rhombohedral F6 Si1 V1 (space group R-3) by r2SCAN+U → volume 11.5 Å³/atom
ScZrN (space group P3m1) by optB88-vdW → volume 16.2 Å³/atom
tetragonal Al4 Cu1 Fe3 (space group P4/mmm) by r2SCAN → volume 12.7 Å³/atom
LaZrCo2Si2 (space group P-3m1) by MACE-MPA-0 (machine-learned potential) → volume 18.0 Å³/atom
cubic Zn11 Zr1 (space group Pm-3m) by r2SCAN → volume 14.9 Å³/atom
triclinic P1 S5 Tl1 Zr1 (space group P-1) by r2SCAN+rVV10 → volume 25.2 Å³/atom
trigonal Ga4 N1 P3 (space group P3m1) by LDA → volume 17.8 Å³/atom
HgCr2O4 (space group I41/amd), -2% biaxial strain in the (100) plane by PET-OMat-S (machine-learned potential) → volume 12.1 Å³/atom [experimental value: unstrained HgCr2O4 (Fd-3m): volume 11.53 Å³/atom (293 K, diffraction)]
orthorhombic Al2 O5 Ra2 (space group Ima2) by r2SCAN → volume 14.6 Å³/atom
K3AuBr2 (space group I4/mmm) by r2SCAN+rVV10 → volume 35.2 Å³/atom
orthorhombic C2 Ge1 Si7 (space group Imm2) by PET-OMat-S (machine-learned potential) → volume 15.9 Å³/atom
Pb2Zn2S3Te (space group Pm) by r2SCAN+rVV10 → volume 26.0 Å³/atom
trigonal In1 Te2 (space group P-3m1), +0.5% biaxial strain in the (10-10) plane by PBEsol → volume 29.5 Å³/atom
tetragonal Ca2 Ge3 Pd4 Sn1 (space group P-4m2) by r2SCAN → volume 19.6 Å³/atom
L21 HfAu2In by HISS → volume 19.0 Å³/atom [experimental value: volume 17.28 Å³/atom (diffraction)]
orthorhombic In4 Ni2 Y5 (space group Pbam) by r2SCAN → volume 23.4 Å³/atom
monoclinic Sn1 Sr1 Te2 (space group Cm) by HSE06 → volume 35.9 Å³/atom
CoPtF6 (space group R-3) by PBEsol → volume 12.2 Å³/atom [experimental value: volume 12.46 Å³/atom (diffraction)]
Hg5Te4S (space group R3m) by r2SCAN+rVV10 → volume 32.8 Å³/atom
Mg3Zr4N7 (space group I4/mmm) by PBEsol → volume 11.3 Å³/atom
monoclinic In3 N1 P2 Sc6 (space group C2/m) by SOGGA11 → volume 21.4 Å³/atom
orthorhombic Hf1 N2 Ti2 (space group Immm), at 5 GPa by HSE06 → volume 11.9 Å³/atom
monoclinic Bi2 Ni1 O6 Zr1 (space group P21/c) by r2SCAN+U → volume 12.9 Å³/atom
monoclinic Mn1 Nb1 O8 P2 (space group P21/m) by r2SCAN+U → volume 12.4 Å³/atom